{"formula": "Ca3Ni4In2 intermetallic", "sg": "#12", "xc": "r2SCAN", "resistivity times mean free path along worst axis [×10⁻¹⁶ Ω m²]": 31.5}
{"formula": "A-type Y2O3", "sg": "#164", "case": "temp. 300 K", "lab value": "Y2O3 (Ia-3): thermal conductivity = 13.5 W/(m K) (approximate value), thermal conductivity = 12.72 W/(m K) (300 K)", "xc": "r2SCAN", "lattice thermal conductivity (a) [W/(m K)]": 5.8, "lattice thermal conductivity (b) [W/(m K)]": 5.8, "lattice thermal conductivity (c) [W/(m K)]": 5.9}